DFT results

When Cu2UO4 (C2/m) is calculated with r2SCAN+rVV10, the calculated least direct gap is 0.49 eV.
We ran DFT-HSE06 on La$_{2}$CuAlO$_{6}$ (R-3, no. 148) and found that its calculated least direct gap is 2.52 eV, its density is 6.88 g/cm³ and its energy above competing phases is 70 meV/atom.
We ran PBE0 on scheelite-type LuAsO$_{4}$ and found that its calculated least direct gap is 6.68 eV and its density is 7.72 g/cm³.
When KNiPO4·H2O (Pmn21) is calculated with r2SCAN+U, the calculated least direct gap is 4.16 eV.
When PbSiO$_{3}$ (P2$_{1}$/c, no. 14) is calculated with DFT-PBE, the calculated least direct gap is 3.38 eV.
When MgMoTe$_{2}$Cl$_{2}$ (P3m1, no. 156) is calculated with rev-vdW-DF2, the calculated least direct gap is 1.04 eV.
We ran DFT-HSE06 on Be$_{2}$TiO$_{4}$ (P2$_{1}$2$_{1}$2, no. 18) and found that its calculated least direct gap is 4.58 eV.
We ran DFT-HSE06 on RbSn3SbTe5 (Cm) and found that its calculated least direct gap is 0.40 eV.
When TlCoMn3O8 (R-3m) is calculated with DFT-HSE06, the calculated least direct gap is 2.97 eV.
We ran DFT-HSE06 on BaZnOTe (P3m1) and found that its calculated least direct gap is 2.84 eV and its density is 5.56 g/cm³.
When KCuZnS$_{2}$ (I-4m2, no. 119) is calculated with DFT-r2SCAN, the calculated least direct gap is 1.67 eV.
When TlSbS$_{2}$ (R-3m, no. 166) is calculated with DFT-HSE06, the calculated least direct gap is 0.46 eV. Measurements on TlSbS2 (P-1) find a smallest direct gap of 1.69 eV (300 K, reflectivity).
We ran DFT-HSE06 on CuAlS$_{2}$ (P3m1, no. 156) and found that its calculated least direct gap is 2.76 eV. When CuAlS2 (chalcopyrite, I-42d) is measured, the band gap is 3.5 eV (direct).
When Sr$_{3}$Fe$_{2}$O$_{5}$Cl$_{2}$ (I4/mmm, no. 139) is calculated with DFT-PBE, the calculated least direct gap is 1.02 eV. When Sr3Fe2O5Cl2 (I4/mmm) is measured, the optical gap is 2.2 eV (from a Tauc plot that assumes a direct gap, at room temperature, by spectroscopic ellipsometry, on a single crystal).
When CsSrI3 (Cmcm) is calculated with DFT-HSE06, the calculated least direct gap is 4.91 eV.
When Pb$_{2}$AsO$_{3}$Cl (R3, no. 146) is calculated with HSE06+D3, the calculated least direct gap is 3.46 eV, the density is 6.83 g/cm³ and the energy above competing phases is 71 meV/atom.
When NaBe$_{2}$BO$_{3}$F$_{2}$ (P6$_{3}$, no. 173) is calculated with DFT-HSE06, the calculated least direct gap is 8.49 eV.
When BiCuI$_{4}$ (Imma, no. 74) is calculated with DFT-HSE06, the calculated least direct gap is 1.85 eV.
When Rb$_{2}$LiFeO$_{4}$ (Cmc2$_{1}$, no. 36) is calculated with PBE0, the calculated least direct gap is 3.11 eV and the density is 3.71 g/cm³.
When AgF$_{2}$ (C2/c, no. 15) is calculated with DFT-r2SCAN, the calculated least direct gap is 0.36 eV. Experimentally, AgF2 (alpha-AgF2, Pbca) has a band gap of 2.2 eV (ceramic, spectroscopic ellipsometry).
When SrHI (P4/nmm, no. 129) is calculated with DFT-HSE06, the calculated least direct gap is 4.06 eV.
When AgBS$_{3}$ (Pna2$_{1}$, no. 33) is calculated with DFT-HSE06, the calculated least direct gap is 2.34 eV.
When MgCm$_{2}$TiO$_{6}$ (R-3, no. 148) is calculated with DFT-HSE06, the calculated least direct gap is 4.89 eV.
When kesterite-type Ag$_{2}$ZnGeSe$_{4}$ is calculated with r2SCAN+rVV10, the calculated least direct gap is 0.68 eV.